Computed values

Calculations on TeSe2 [P1] with r2SCAN+rVV10 yield a C44 of 7.7 GPa, a C55 of 4.0 GPa, a C66 of 15.5 GPa, a C14 of -0.8 GPa, a C15 of -0.1 GPa and a C16 of 0.3 GPa.
Calculations on SRO [R-3c] with DFT (r2SCAN) yield a rigidity modulus of 69.2 GPa, a Young's modulus of 185 GPa, a negative ratio of transverse to axial strain of 0.34, a density of 6.48 g/cm³ and an elastic anisotropy (universal index) of 0.25. In the lab, SrRuO3 (Pnma) shows a shear modulus of 60.1 GPa (sound velocities), a Young's modulus of 161 GPa (sound velocities) and a Poisson's ratio of 0.343 (polycrystal, 97% dense, ultrasonic pulse-echo). In the lab, SrRuO3 (orthorhombic, Pnma) shows a density of 6.484 g/cm³.
Calculations on C3H7N3O5 [C2/c] with r2SCAN+rVV10 yield a C11 of 21.7 GPa, a C12 of 7.4 GPa, a C13 of 14.4 GPa, a C22 of 123 GPa, a C23 of 13.3 GPa and a C33 of 79.3 GPa.
Calculations on PtAu2Al [I-4m2] with DFT (r2SCAN) yield a lowest zone-center optical phonon frequency (negative if imaginary) of 55.42 cm^-1.
With DFT (r2SCAN), we obtain for NbFe2Ni [P4/mmm] a mean Bader basin volume V_Bader of Nb of 12.9 Å³, a mean Bader basin volume V_Bader of Fe of 12.2 Å³ and a mean Bader basin volume V_Bader of Ni of 12.9 Å³.
With DFT (r2SCAN), we obtain for La4Sn5Ge2 [P2/m] a free-carrier plasma frequency of 3.10 eV, an rms Fermi velocity ⟨v_F²⟩^(1/2) of 5.30 ×10⁵ m/s, a figure of merit ρ0λ of 28.9 ×10⁻¹⁶ Ω m², an ωp,min of 2.55 eV, a maximum plasma frequency of 3.96 eV and a product of resistivity and electron mean free path along the most favourable axis of 19.5 ×10⁻¹⁶ Ω m².
With DFT (r2SCAN), we obtain for a (0001) slab of La9Al3N2 [P-3m1] a molecular H2 adsorption energy (DFT, r2SCAN) of -0.11 eV.
With r2SCAN+rVV10, we obtain for NiB31N32 [C2] a μ_0M_s of 0.00 T.